Entropy at 300 K, by material and method

In (I4/mmm). Calculations give 57.7 J/(K mol In) with GGA-PBEsol. Measurements give 57.82 J/(mol K) (standard entropy, 298.15 K), 57.8 J/(mol K) (standard entropy, 298.15 K, evaluated compilation) and 58.07 J/(mol K) (standard entropy, A6 (tetragonal), 298 K).

alpha-Ti (P63/mmc). Calculations give 30.62 J/(K mol Ti) with r²SCAN, 31.73 J/(K mol Ti) with GGA-PBEsol and 30.18 J/(K mol Ti) with PET-OMAD-S (machine-learned potential). In the lab it is 30.6 J/(mol K) (standard entropy, 298 K), 30.7 J/(mol K) (standard entropy, 298.15 K, evaluated compilation), 7.24 cal/(mol K) (standard entropy, α, 298 K) and 30.5 J/(mol K) (standard entropy, from free-energy function at 298.15 K).

LiNO3 (R-3c). Calculations give 83.85 J/(K mol LiNO3) with GGA-PBEsol and 82.2 J/(K mol LiNO3) with PET-OMAD-S (machine-learned potential). Measurements give 90 J/(mol K) (standard entropy, 298 K) and 88.7 J/(mol K) (standard entropy, hexagonal, 298 K).

rock-salt LaSe. Calculations give 78.86 J/(K mol LaSe) with LDA, 79.78 J/(K mol LaSe) with GGA-PBEsol and 84.38 J/(K mol LaSe) with PET-OMAD-S (machine-learned potential). In the lab it is 19.4 cal/(mol K) (standard entropy, 298 K).

wurtzite CdSe. Calculations give 86.56 J/(K mol CdSe) with GGA-PBEsol, 86.66 J/(K mol CdSe) with r²SCAN and 87.02 J/(K mol CdSe) with PET-OMAD-S (machine-learned potential). Experiment gives 83.3 J/(mol K) (standard entropy, hexagonal, 298 K).

CoTe2 (Pnnm). Calculations give 108 J/(K mol CoTe2) with GGA-PBEsol. Experiment gives 114.5 J/(mol K) (standard entropy, 298.15 K, adiabatic-shield calorimetry from 5 K).

wurtzite CdS. Calculations give 73.06 J/(K mol CdS) with PET-OMAD-S (machine-learned potential) and 72.84 J/(K mol CdS) with GGA-PBEsol. Measurements give 69 J/(mol K) (standard entropy, 298 K), 17 cal/(mol K) (standard entropy, 298.16 K) and 71 J/(mol K) (standard entropy, wurtzite, 298 K).

B1 PbSe. Calculations give 98.52 J/(K mol PbSe) with LDA, 101.4 J/(K mol PbSe) with GGA-PBEsol, 104.6 J/(K mol PbSe) with GGA-PBE and 105.3 J/(K mol PbSe) with PET-OMAD-S (machine-learned potential). Measurements give 102.5 J/(mol K) (standard entropy, 298 K) and 24.48 cal/(mol K) (standard entropy, clausthalite, 298 K).

hcp Sc (P63/mmc). Calculations give 34.3 J/(K mol Sc) with r²SCAN, 34.72 J/(K mol Sc) with PET-OMAD-S (machine-learned potential) and 34.01 J/(K mol Sc) with GGA-PBEsol. Measurements give 8.3 cal/(mol K) (standard entropy).

orthorhombic Cu2GeSe3 (Imm2). Calculations give 228.2 J/(K mol Cu2GeSe3) with PET-OMAD-S (machine-learned potential) and 225.3 J/(K mol Cu2GeSe3) with GGA-PBEsol. Measurements give 233.3 J/(mol K) (standard entropy, 298 K, EMF) and 223.4 J/(mol K) (standard entropy, 298 K, EMF).

wurtzite GaN (P63mc). Calculations give 32.04 J/(K mol GaN) with r²SCAN, 33.8 J/(K mol GaN) with PET-OMAD-S (machine-learned potential) and 32.96 J/(K mol GaN) with GGA-PBEsol. In the lab it is 36.5 J/(mol K) (standard entropy, powder, 298 K, heat-capacity calorimetry).

delafossite CuGaO2 (R-3m). Calculations give 83.2 J/(K mol CuGaO2) with GGA-PBEsol, 80.52 J/(K mol CuGaO2) with r²SCAN and 85.8 J/(K mol CuGaO2) with PET-OMAD-S (machine-learned potential). Experiment gives 83.3 J/(mol K) (standard entropy, 298 K).

insoluble anhydrite (CaSO4). Calculations give 109.1 J/(K mol CaSO4) with GGA-PBEsol. Measurements give 105.23 J/(mol K) (standard entropy).

monoclinic ZrO2 (P21/c). Calculations give 50.25 J/(K mol ZrO2) with GGA-PBEsol, 51.3 J/(K mol ZrO2) with PET-OMAD-S (machine-learned potential) and 49.62 J/(K mol ZrO2) with r²SCAN. In the lab it is 50.36 J/(mol K) (standard entropy, α, 298 K) and 50.3 J/(mol K) (standard entropy, baddeleyite, 298 K).

KF (Fm-3m). Calculations give 68.98 J/(K mol KF) with GGA-PBE, 66.48 J/(K mol KF) with GGA-PBEsol, 61.94 J/(K mol KF) with LDA and 68.26 J/(K mol KF) with PET-OMAD-S (machine-learned potential). In the lab it is 66.6 J/(mol K) (standard entropy, 298 K) and 67 J/(mol K) (standard entropy, cubic).

C (Fd-3m). Calculations give 2.262 J/(K mol C) with LDA, 2.423 J/(K mol C) with GGA-PBE, 2.239 J/(K mol C) with r²SCAN, 2.351 J/(K mol C) with GGA-PBEsol and 2.474 J/(K mol C) with PET-OMAD-S (machine-learned potential). In the lab it is 2.4 J/(mol K) (standard entropy, diamond, 298 K) and 2.377 J/(mol K) (standard entropy, diamond, 298 K).